DFT results

Li$_8$O$_6$Pb (R$\bar{3}$) by PBE0@PBE => calculated band gap 4.75 eV
Ca$_2$Ga$_2$I (P6$_3$/mmc) by r²SCAN => calculated band gap 0.00 eV
cubic AsB (F$\bar{4}$3m) by GGA-PBE => calculated band gap 1.18 eV [expt.: band gap 1.82 eV (cubic (zinc blende), single crystal, 300 K, UV-visible absorption)]
CTaW (R3m) by GGA-PBEsol => electron-phonon resistivity at 300 K 18.4 uOhm cm
LaPtSn (Imm2) by r²SCAN => ρ 10.19 g cm⁻³, cohesive energy of the solid 5.42 eV/atom, N(E$_F$) 0.445 per eV per atom
AlCuSe$_4$Si (I222) by HSE06+D3 => calculated band gap 2.12 eV
Ir$_3$MgSi$_7$ (R$\bar{3}$c) by r²SCAN => ΔH$_f$ -0.53 eV/atom
Sr3WP4 (I-43m) by PBE, averaged at 300 K => average effective mass of holes 0.48 m0
Tm2CuSb4 (P-4m2) by r²SCAN (remark: 4f moments left out) => magnetic moment per atom 0.00 μB/atom
InPb$_2$Rh$_3$ (P6/mmm) by r2SCAN+rVV10 => net transport spin polarization along the majority-spin direction 0.0 %, root-mean-square band velocity at E$_F$ 5.34 10⁵ m/s, min. plasma freq. over all directions 2.35 eV, ρλ 16.8 10⁻¹⁶ Ω m², ρλ along the best axis 7.3 10⁻¹⁶ Ω m², ρλ along the worst axis 46.6 10⁻¹⁶ Ω m²
CaLiSb (P4/nmm) by r2SCAN+rVV10 => ρ 3.78 g cm⁻³, cohesive energy of the solid 3.30 eV/atom
C15 Al$_2$Y by WC => D(E) averaged from about 0.2 eV below to about 0.2 eV above E$_F$ 0.639 states/eV per atom
GeMnO$_6$Sr$_2$ (P$\bar{3}$m1) by r2SCAN+rVV10 (remark: not the ground state) => largest single-site spin moment (m$_{max}$) 2.490 μ_B
Au2ReCl6 (P21/m) by r2SCAN+rVV10 => magnetic moment per atom 0.31 μB/atom
N$_2$ScZr (Pmmn), 2/2 superlattice by GGA-PBE => D(E) averaged from about 0.4 eV below to about 0.4 eV above E$_F$ 0.219 states/eV per atom
cubic perovskite CsF$_3$Zn by r²SCAN => ρ 5.65 g cm⁻³, energy relative to competing phases 42 meV/atom, cohesive energy of the solid 3.71 eV/atom
BaRu$_4$Sc$_2$Ti$_3$ (P4/nmm) by r²SCAN => largest local moment 0.12 μ_B, saturation magnetization 0.03 T, absolute spin polarisation at the Fermi level 1 %, energy advantage of parallel spin alignment over the best alternative arrangement 41 meV per magnetic atom
CsAuSe2 (P4/mbm) by r2SCAN+rVV10 => ΔH$_f$ -0.71 eV/atom
URuAl (P-62m) by r²SCAN => ΔH$_f$ -0.47 eV/atom
B1 SZn by PET-MAD-S 1.6 (machine-learned potential) => average volume per atom 16.2 Å3/atom [expt.: SZn (16-layer polytype, P63mc): volume 19.78 Å³/atom (diffraction)]
CLiNS (Pnma) by r2SCAN+rVV10 => ΔH$_f$ -0.46 eV/atom
CuInPd (P3m1) by RPBE => ΔH$_f$ -0.17 eV/atom
CsFeSe$_2$ (I$\bar{4}$m2) by HSE => calculated band gap 1.53 eV
wolframite-type InO$_4$V by the Bethe-Salpeter equation (on r2SCAN's bands) => S$_1$ exciton binding energy (BSE) 0.390 eV, splitting between the lowest singlet and the lowest bright exciton 0.000 meV, first bright exciton's total oscillator strength 0.59 per nm³, exciton singlet–triplet splitting 55.4 meV